Calculated properties

Al2B3P4Sb in R3m; SOGGA; lowest ω_opt(Γ) (< 0 if imaginary): 68.47 cm^-1
Ruddlesden–Popper Ba3Sn2O7; HSE06 hybrid DFT; computed minimum direct band gap: 3.87 eV; computed SOC-corrected band gap: 3.54 eV
Cs2GaVBr6 in Fm-3m; HSE06 hybrid DFT; computed band gap: 1.71 eV
GdCoPb5 in P4/mmm, +2% biaxial strain parallel to (001); r2SCAN meta-GGA; volume per atom: 27.0 Å3/atom
Sr3InCrO6 in R-3c, Si dopant on an In site, 1 out of 4; GGA-PBEsol (remark: not the ground state); energy of substitution: -0.35 eV
VAu in P4/mmm; GGA-PBEsol (remark: not the ground state; doubtful); volume per atom: 15.1 Å3/atom
LiZn2GaS4 in I-42m; MACE-MPA-0 (machine-learned potential); Voigt–Reuss–Hill shear modulus: 27.88 GPa; Young's modulus E in the Hill approximation: 72.28 GPa; C11: 81.09 GPa; C12: 45.46 GPa; C13: 50.08 GPa; C33: 79.68 GPa
MgAgInTe3 in Cm; PBEsol+D3; computed minimum direct band gap: 0.338 eV
FeSnAl in I4mm; PET-OMat-S (machine-learned potential); ΔH_f: 0.05 eV atom⁻¹
SiN2 in Pa-3, S on N's site; r2SCAN with HSE06 band edges; zero-phonon line for hole capture in charge state 0: 4.37 eV; lattice relaxation energy for hole capture by the 0 charge state: 1.45 eV; average phonon energy for hole capture in charge state 0: 85 meV; lower bound on the electron–phonon coupling strength (Huang–Rhys S) for hole capture at defect charge 0: 17.1; classical barrier ΔE_b for non-radiative hole capture in the 0 charge state: 1.46 eV; E_em (radiative h⁺ capture, initial charge 0): 2.92 eV
NiCoF4 in Cmmm; r2SCAN+U shifted to the HSE06 gap; long-wavelength refractive index: 1.55; optical dielectric constant: 2.41; n(589 nm): 1.56; double refraction at long wavelengths: 0.023; birefringence at 589 nm: 0.023; V_d: 64
samarium orthoniobate in C2/c; r2SCAN meta-GGA; mean on-site interatomic force constant (IFC) for Sm: 217 N/m; mean on-site interatomic force constant (IFC) for Nb: 607 N/m; mean on-site interatomic force constant (IFC) for O: 217 N/m
europium chlorapatite (Eu5(PO4)3Cl); r2SCAN meta-GGA; shear elastic modulus: 41.0 GPa; Young's modulus: 105 GPa; ν: 0.28; density ρ: 5.95 g cm⁻³; bulk modulus under hydrostatic loading: 76.7 GPa; universal anisotropy index A^U: 0.07
BiAsSe3 in P2_1/m; r2SCAN + spin-orbit coupling (remark: The undoped crystal's own electrons and holes change the coefficient by 10 μV/K or more up to 10¹⁸ per cm³ at 300 K, up to 10¹⁹ at 600 K and up to 10²⁰ at 900 K, and the second set's often at heavier doping and lower temperature too. Those values hang on the gap, and on giving electrons and holes the same relaxation time. r2SCAN usually makes a gap too narrow. HSE06 gives these bands a gap of 0.30 eV); intrinsic S at T = 300 K along the principal axis with the smallest σ: -24 μV/K; intrinsic S at T = 600 K along the principal axis with the smallest σ: -87 μV/K; intrinsic S at T = 900 K along the principal axis with the smallest σ: -45 μV/K
La3AgSnSe7 in P63; r2SCAN+rVV10 and r2SCAN; electron–LO-phonon coupling constant α_e: 1.43; conduction-band polaron binding energy: 33 meV; electron polaron mass: 1.1 m0; Fröhlich polaron coupling constant for holes: 1.31; polaron binding energy E_p (holes): 30 meV; polaronic hole mass: 0.80 m0
Fe3Se4 in C2/m; HSE06 hybrid DFT; computed band gap: 0.00 eV [measured: band gap = 0 eV (metallic, no gap)]
MgAuP in P6_3/mmc, 4 GPa; vdW-DF2; computed band gap: 0.00 eV
Sr2GeI6 in R-3m; r2SCAN+rVV10; computed minimum direct band gap: 2.33 eV; computed SOC-corrected band gap: 1.84 eV
cryolite-type trisodium hexafluoromanganate; r2SCAN+U; elastic tensor component C11: 75.3 GPa; elastic tensor component C12: 42.1 GPa; elastic tensor component C13: 31.2 GPa; elastic tensor component C22: 95.3 GPa; elastic tensor component C23: 35.3 GPa; elastic tensor component C33: 86.2 GPa
Ge–As–Te glass (10 at.% Ge, 40 at.% As and 50 at.% Te); r2SCAN+rVV10 (remark: a learned potential made the glass); mean Born effective charge of arsenic: 0.55 e; mean Born effective charge of germanium: 1.94 e; mean Born effective charge of tellurium: -0.82 e
Th2N2S in P-3m1; r2SCAN meta-GGA (remark: without LO-TO splitting); highest phonon wavenumber at q = 0 (without LO–TO splitting): 503 cm^-1
KLaPaS4 in Imma; r2SCAN+rVV10; absolute value of the spin moment μ_S at the Pa site (SOC included): 0.84 μ_B; net spin magnetic moment including spin–orbit interaction: 0.93 μB per formula unit
Ti2O3F in Pnnm; r2SCAN+U; electron density-of-states effective mass: 2.6 m0; N_c at 300 K: 1.1e+20 cm^-3; splitting between the lowest CB and the next like-spin CB: 0.00 eV; hole effective mass: 1.7 m0; hole DOS mass m_dh: 6.1 m0; hole effective density of states (Nv) at 300 K: 3.8e+20 cm^-3
Mg3Ag5In in P6_3/mcm; r2SCAN meta-GGA; DOS at E_F: 0.24 per eV per atom
PbCaS2 in R-3m; PBEsol+D3 (remark: without LO-TO splitting); highest phonon wavenumber at q = 0 (without LO–TO splitting): 257 cm^-1
ordered SnTe0.25S0.75 in Pm; HSE06 + spin-orbit coupling; Seebeck coefficient along the most conductive principal axis at 600 K without doping: 488 μV/K; Seebeck coefficient along the most conductive principal axis at 900 K without doping: 333 μV/K; intrinsic Seebeck coefficient along the second most conductive axis at 600 K: -195 μV/K; intrinsic Seebeck coefficient along the second most conductive axis at 900 K: -133 μV/K; intrinsic S at T = 600 K along the principal axis with the smallest σ: -708 μV/K; intrinsic S at T = 900 K along the principal axis with the smallest σ: -588 μV/K
InGeSbO6 in P4_2nm; r2SCAN meta-GGA; n (E ⊥ c): 2.022; index of refraction for c-polarized light: 2.099
calcium iron arsenide in P-3m1; r2SCAN+SOC (remark: not the ground state); net magnetization: 1.23 μ_B/atom
Na2NiVF7 in Imma; r2SCAN+U; pressure coefficient of the band gap dE_g/dP: -9.4 meV/GPa; computed hydrostatic deformation potential of the gap (dE_g/dlnV): 0.61 eV; computed dE_g^dir/d ln V: 0.61 eV; volume dependence of the magnetic moment, ∂ln m/∂ln V: 0.02; bulk modulus under hydrostatic loading: 65.0 GPa
C19H17N in P2_1; r2SCAN+rVV10; conduction-band effective mass: 4.80 m0
AlB2-type titanium diboride; r2SCAN meta-GGA; ΔH_f: -1.11 eV atom⁻¹ [measured: formation enthalpy = -323.6 kJ/mol (298 K, oxygen bomb calorimetry)]
amorphous Ge30Se42Te28; r2SCAN+rVV10 (remark: a learned potential made the glass); harmonic lattice specific heat C_V at 100 K: 0.197 J g⁻¹ K⁻¹; harmonic lattice specific heat C_V at 150 K: 0.232 J g⁻¹ K⁻¹; harmonic lattice specific heat C_V at 200 K: 0.248 J g⁻¹ K⁻¹; harmonic lattice specific heat C_V at 250 K: 0.257 J g⁻¹ K⁻¹; harmonic lattice specific heat C_V at 300 K: 0.262 J g⁻¹ K⁻¹; harmonic lattice specific heat C_V at 400 K: 0.268 J g⁻¹ K⁻¹